DFT results

| Compound | Symmetry | System | Theory | Remark | Heat of formation [eV/atom] | experiment |
|---|---|---|---|---|---|---|
| rhombohedral Sc₄Ru₂PdGa | R3̄m, #166 | - | r²SCAN | - | -0.72 | - |
| CuAgAl2O4 | R-3m | 1 + 1 superlattice | optB86b-vdW | doubtful: it includes the strain energy of another functional's geometry | -2.23 | - |
| 3R-WS₂ | - | - | rVV10 | - | -0.90 | WS2 (P63/mmc): formation enthalpy -259.4 kJ/mol (thermochemical tables) |
| triclinic C₁₁H₂₀P₂O₃ | P1, #1 | - | MS1 | doubtful: it includes the strain energy of another functional's geometry | -0.31 | - |